DFT results

MgZnTe2 in F-43m, no. 216 by HSE → calculated energy gap 2.28 eV
Sr3P4 in Fdd2, no. 43 by WC → calculated energy gap 0.81 eV
Ag3PS4 in I-42m, no. 121 by DD-r2SCANH with spin-orbit coupling → calculated energy gap 2.39 eV; vs experiment: Ag3PS4 (Pmn21): optical gap 2.43 eV (at room temperature, by diffuse reflectance)
W2Ag in I4/mmm, no. 139 by GGA-PBEsol → calculated energy gap 0.00 eV